Task: estimate the HSE06 hybrid DFT result for Zr3Cd2O8 [No. 12].
Answer: atomic volume 14.2 Å³/atom

Task: estimate the r2SCAN meta-GGA result for CuMnTiS4 [Imma].
Answer: atomic volume 17.8 Å³/atom

Task: estimate the HSE06 hybrid DFT result for LiGeSbTe3 [No. 11].
Answer: atomic volume 27.7 Å³/atom

Task: estimate the r²SCAN0 result for ScMoO4 [C2/m].
Answer: atomic volume 11.2 Å³/atom

Task: estimate the r2SCAN meta-GGA result for ordered AlSb0.5As0.5 [No. 123].
Answer: atomic volume 21.0 Å³/atom

Q: What does r²SCAN+rVV10 give for Cs6H2Br3Cl [No. 12]?
A: The atomic volume is 40.9 Å³/atom.

Task: estimate the SevenNet-0 (machine-learned potential) result for InAu3Zr4 [No. 123].
Answer: atomic volume 20.7 Å³/atom

Q: What does DFT (PBEsol) give for Ag2GeS3 [No. 36]?
A: The atomic volume is 21.6 Å³/atom.
In the lab, it shows a volume of 22.06 Å³/atom (diffraction).

Task: estimate the DFT (PBEsol) result for Hf2LaKO6 [No. 38].
Answer: atomic volume 13.6 Å³/atom

Task: estimate the r2SCAN meta-GGA result for TiCu2K2S4 [No. 132].
Answer: atomic volume 21.9 Å³/atom

Q: What does r²SCAN+rVV10 give for ordered Sn0.6Ge0.4S2 [No. 164] (-0.8% biaxial strain in the (0001) plane)?
A: The atomic volume is 21.5 Å³/atom.

Q: What does PBEsol+D3(BJ) give for H4GeNCl3 [No. 146] (at 2 GPa)?
A: The atomic volume is 14.5 Å³/atom.